| Crystal | Space group | System | observed | Method | Mean atomic volume [Å³/atom] |
|---|---|---|---|---|---|
| intermetallic PdAuGa | P-62m, no. 189 | - | - | r²SCAN | 15.8 |
| As2O3 | P21, no. 4 | - | As2O3 (P21/c): volume 15.74 Å³/atom (diffraction) | r2SCAN+rVV10 | 15.9 |
| Be3HgTe2S2 | Cmm2 | - | - | HSE06 | 20.9 |
| magnesium sulfide (MgS) | P4/nmm, no. 129 | - | MgS (Fm-3m): volume 17.61 Å³/atom (diffraction) | HSE06+D3 | 20.4 |
| Ba4SeTe3 | Pmmm | at 6 GPa | - | r2SCAN+D4 | 36.5 |
| intermetallic Cu3Cd | P63/mmc, no. 194 | - | - | r²SCAN | 13.5 |
| intermetallic Ru2ZnAl | Fm-3m, no. 225 | - | - | r²SCAN | 13.4 |
| EuCuOSe | P4/nmm, no. 129 | - | - | r²SCAN | 17.6 |
| intermetallic CsRb2In6 | P4/mmm, no. 123 | - | - | r²SCAN | 43.5 |
| TlLuSe2 | R-3m | - | - | r2SCAN+rVV10 | 27.4 |
| SeBr3 | Cm, no. 8 | at a pressure of 2 GPa | - | HSE06+D3 | 28.6 |
| La2Pt4Ge3Bi | P-4m2, no. 115 | - | - | r²SCAN | 20.9 |